Calculated properties

Q: What does r²SCAN give for BeCd3S4 (space group P-43m)?
A: The bulk elastic modulus is 68 GPa.

Task: estimate the PBE0 result for Ba3V2O8 (space group R-3m).
Answer: computed widest DOS gap near the Fermi level E_F 6.228 eV and computed electronic gap between occupied and empty levels 6.228 eV
When it is measured, the band gap is 3.8 eV (powder, diffuse reflectance).

Task: estimate the r²SCAN result for Eu4LiB3N6 (space group Im-3m).
Answer: net magnetization 1.66 T and degree of spin polarisation at the Fermi energy 100 %

Task: estimate the r²SCAN and HSE06 result for Gd3Y13O24 (space group C2) (remark: signs depend on the cell's orientation).
Answer: piezoelectric matrix element e34 (stress-charge form) 0.00 C m⁻² and piezoelectric matrix element e36 (stress-charge form) 0.00 C m⁻²

Q: What does r²SCAN give for ZrScF6 (space group Fm-3m)?
A: The shortest Sc–F bond length is 2.05 angstrom and the shortest Zr–F bond length is 2.08 angstrom.

Q: What does r²SCAN+rVV10 give for C7H5ClN4O (space group P21/c)?
A: The hull distance is 482 meV per atom, the cohesive energy per atom is 4.86 eV atom⁻¹ and the crystallographic density D_x is 1.67 g/cm³.

Q: What does HSE06 give for Fe2CaTlBr8 (space group P1)?
A: The computed electronic band gap is 1.46 eV.

Q: What does r²SCAN give for InZn5Sr12 (space group Immm)?
A: The indium site moment is 0.05 μB.

Q: What does r²SCAN give for Zr2Au6In (space group C2/m)?
A: The ⟨q_Bader⟩(Zr) is 1.83 e, the ⟨q_Bader⟩(Au) is -0.74 e and the ⟨q_Bader⟩(In) is 0.80 e.

Task: estimate the r²SCAN+rVV10 result for the (130) surface plane of ZnYKTe3 (space group Cmcm).
Answer: surface energy γ 0.40 J/m^2

Task: estimate the r²SCAN result for the (010) surface plane of In11Ni6Pr5 (space group Cmmm) (top layer 2 Ni, then 2 In).
Answer: workfunction 3.67 eV

Task: estimate the r²SCAN+rVV10 with HSE06 band edges result for I_O in laurionite-type barium hydroxide iodide (in the growth environment that most promotes this defect).
Answer: E_f(q = 0, E_F = E_VBM) 3.38 eV, E_f(q = -1, E_F = E_VBM) 6.18 eV and E_f(q = -2, E_F = E_VBM) 11.90 eV

Task: estimate the r²SCAN+rVV10 result for V3B2 (100) [P4/mbm] deposited on lutetium niobate (110) [C2/c].
Answer: shortest film–substrate distance 1.89 angstrom and potential step due to the interface dipole 1.58 eV

Q: What does r²SCAN give for NbPt4 (space group Imma)?
A: The ⟨q_Bader⟩(Nb) is 1.75 e and the ⟨q_Bader⟩(Pt) is -0.44 e.

Task: estimate the r²SCAN+rVV10 result for a random substitutional alloy of Sn0.257Pb0.743Te (space group Fm-3m).
Answer: E_f -0.43 eV atom⁻¹

Task: estimate the r²SCAN result for InSr5 (space group C2/m).
Answer: resistivity × MFP, worst axis 93.8 ×10⁻¹⁶ Ω m²